Computed values

Compound; Symmetry; Method; Result; observed
Ca₂MnO₆Ru; P2₁/m; r2SCAN+U; "saturation magnetization 0.10 T; spin polarization P at the Fermi energy 100 %"; -
O₁₂PuTl₆; R3̄; r2SCAN; "saturation magnetization 0.051 T; spin polarization P at the Fermi energy 5 %"; -
BaF₆KV; P3m1; r2SCAN+U; saturation magnetization 0.18 T; -
Se₈Ta₄Ti; P6₃/mmc; r2SCAN; "saturation magnetization 0.034 T; spin polarization P at the Fermi energy 9 %"; -
Y2Ru3Al; R-3m; r2SCAN; "saturation magnetization 0.22 T; spin polarization P at the Fermi energy 16 %"; -
AlCaGe₂Sr₂; Ibam; r2SCAN; "saturation magnetization 0.053 T; spin polarization P at the Fermi energy 28 %"; -
F₆TiU; Immm; r2SCAN+U; saturation magnetization 0.29 T; -
KEuP4O12; P21; r2SCAN; saturation magnetization 0.29 T; -
CaFe₄Ga₈; I4/mmm; r2SCAN; "saturation magnetization 0.53 T; spin polarization P at the Fermi energy -39 %"; -
Ce₆P₁₇Pd₆; I4̄3m; r2SCAN; "saturation magnetization 0.13 T; spin polarization P at the Fermi energy 19 %"; -
InMnNb₆; Pm3̄; r2SCAN; "saturation magnetization 0.038 T; spin polarization P at the Fermi energy 24 %"; -
CuIn₂Mn₂Pd₃; R3m; r2SCAN; "saturation magnetization 0.81 T; spin polarization P at the Fermi energy -6 %"; -
Rh2AuIn; P4/mmm; r2SCAN; "saturation magnetization 0.13 T; spin polarization P at the Fermi energy -37 %"; -
Co14NiPt; Amm2; r2SCAN; "saturation magnetization 1.73 T; spin polarization P at the Fermi energy -69 %"; -
FeRhTi₂; P4/mmm; r2SCAN; "saturation magnetization 0.14 T; spin polarization P at the Fermi energy 28 %"; -
MoFeNi6; P4/mmm; r2SCAN; "saturation magnetization 0.77 T; spin polarization P at the Fermi energy 31 %"; -
Co₉GdSi₄; I4/mcm; r2SCAN; "saturation magnetization 1.18 T; spin polarization P at the Fermi energy 52 %"; saturation moment per atom = 0.3581 μB (polycrystal, 3 K, SQUID magnetometry)
CdS₅Sr₂U; Cmc2₁; r2SCAN+rVV10; saturation magnetization 0.11 T; -
Mn6CoNi; P4/mmm; r2SCAN; "saturation magnetization 0.80 T; spin polarization P at the Fermi energy -69 %"; -
CoNi₄Rh₄; I4/mmm; r2SCAN; "saturation magnetization 0.93 T; spin polarization P at the Fermi energy -41 %"; -
MgMn6(PO4)6; P1; r2SCAN+U; saturation magnetization 0.64 T; -
Ca4Ni2RuC5; C2/m; r2SCAN; "saturation magnetization 0.018 T; spin polarization P at the Fermi energy 11 %"; -
AlO₉Sr₃Ti₂; P3̄m1; r2SCAN; "saturation magnetization 0.064 T; spin polarization P at the Fermi energy -51 %"; -
CrPTa; Pnma; r2SCAN; "saturation magnetization 0.52 T; spin polarization P at the Fermi energy 2 %"; -